Calculated properties

Within r2SCAN meta-GGA, orthorhombic ScCu5In7 (space group Imm2) is found to have a Bader partial charge averaged over Sc sites of 1.43 e, a Bader partial charge averaged over Cu sites of -0.24 e and a Bader partial charge averaged over In sites of -0.03 e. Within PET-MAD-S 1.6 (machine-learned potential), monoclinic BaSr2Pd6Sn3 (space group C2/m) is found to have an average volume per atom of 24.6 Å³/atom. Within r2SCAN meta-GGA, a (103) slab of orthorhombic Fe2NiAl3 (space group Pmmm) is found to have a vacuum work function of 4.70 eV. Fe2ZrO5 (space group Cmcm) was studied in HSE06 hybrid DFT, where its magnitude of the largest Fe magnetic moment within atomic spheres equals 3.95 μ_B and its magnitude of the largest O magnetic moment within atomic spheres equals 0.24 μ_B. orthorhombic Ba2GaSi3 (space group Fmmm) was studied in r2SCAN meta-GGA, where its lightness (L*) equals 61, its CIELAB a* equals 1, its b* value equals -10 and its CIE 1976 a,b chroma equals 10. orthorhombic AgCoPdO4 (space group Imma) was studied in r2SCAN+U, where its Bader volume averaged over Ag sites equals 17.8 Å3, its Bader volume averaged over Co sites equals 7.5 Å3, its Bader volume averaged over Pd sites equals 11.9 Å3 and its Bader volume averaged over O sites equals 10.4 Å3. Mg2AgAu3Cd10 (space group Cm) was studied in HSE06 hybrid DFT, where its ΔH_f equals -0.16 eV/atom. A (110) slab of α-ThSi2-type lanthanum digermanide was studied in r2SCAN meta-GGA, where its vacuum work function equals 3.50 eV. Within r2SCAN with HSE06 band edges, the zirconium vacancy in orthorhombic PZT 20/80 (space group Cmm2) (defect formation energy minimized over growth conditions) (remark: further charges may be stable) is found to have a defect formation energy at the valence band maximum (q = -2) of 6.31 eV and a defect formation energy at the valence band maximum (q = -4) of 6.90 eV. trigonal BaZnSnF6 (space group P3) was studied in r2SCAN meta-GGA, where its phonon free energy at 50 K equals 37 meV per atom, its phonon free energy at 100 K equals 33 meV per atom, its phonon free energy at 200 K equals 15 meV per atom, its phonon free energy at 298 K equals -13 meV per atom, its phonon free energy at 600 K equals -140 meV per atom and its phonon free energy at 1000 K equals -368 meV per atom. Within r2SCAN meta-GGA, tetragonal YRhGaAl4 (space group P4/mmm) is found to have an elastic constant C11 of 211 GPa, an elastic constant C12 of 40.6 GPa, an elastic constant C13 of 49.4 GPa, an elastic constant C33 of 204 GPa, an elastic constant C44 of 67.4 GPa and an elastic constant C66 of 54.1 GPa. Within r2SCAN meta-GGA, rhombohedral Sc3Mg3Zn2 (space group R3m) is found to have an elastic constant C11 of 122 GPa, an elastic constant C12 of 36.0 GPa, an elastic constant C13 of 20.9 GPa, an elastic constant C33 of 133 GPa, an elastic constant C44 of 31.1 GPa and an elastic constant C14 of -18.0 GPa. orthorhombic AuAlTe2 (space group Pccm) was studied in HSE06 + SOC, where its undoped a-axis Seebeck coefficient at 900 K equals 60 μV K⁻¹, its Seebeck coefficient along b at zero doping and T = 900 K equals -514 μV K⁻¹ and its intrinsic c-axis thermopower at 900 K equals -28 μV K⁻¹. hcp zinc (space group P6_3/mmc) was studied in r2SCAN meta-GGA, where its lightness (L*) equals 91, its CIELAB a* equals 0.00, its b* value equals -5 and its CIE 1976 a,b chroma equals 5. Within r2SCAN meta-GGA, tetragonal CaYNi4Si4 (space group P4/mmm) is found to have a plasma frequency of 4.74 eV, a root mean square (RMS) electron velocity on the Fermi surface of 4.86 ×10⁵ m/s, a product of resistivity and mean free path of 11.2 ×10⁻¹⁶ Ω m², a ħω_p,min of 4.58 eV, a highest plasma frequency ω_p in any direction of 4.81 eV and a product of bulk resistivity and mean free path (ρ_0λ) along the optimal axis of 10.4 ×10⁻¹⁶ Ω m². Experimentally, URu2Si2 (I4/mmm) has a highest zone-centre phonon of 434 cm⁻¹ (body-centred tetragonal, single crystal, 300 K, Raman scattering). tetragonal URu2Si2 (space group I4/mmm) was studied in PET-OMat, harmonic, on a structure that the potential relaxed and DFT didn't (remark: without LO-TO splitting), where its highest phonon wavenumber at q = 0 (without LO–TO splitting) equals 445 1/cm.